Q: What does PET-OMAD-S (machine-learned potential) give for cubic Cs2LiInCl6 in Fm-3m?
A: The bulk elastic modulus is 23 GPa.

Task: estimate the rev-vdW-DF2 result for CsTmZnTe3 in Cmcm.
Answer: lattice parameter along the a axis 4.361 angstrom, lattice constant b 16.707 angstrom and c-axis length 11.515 angstrom
Experimentally, it has a = 4.347, b = 16.712, c = 11.516 Å (153 K, diffraction, on the paper's own axes).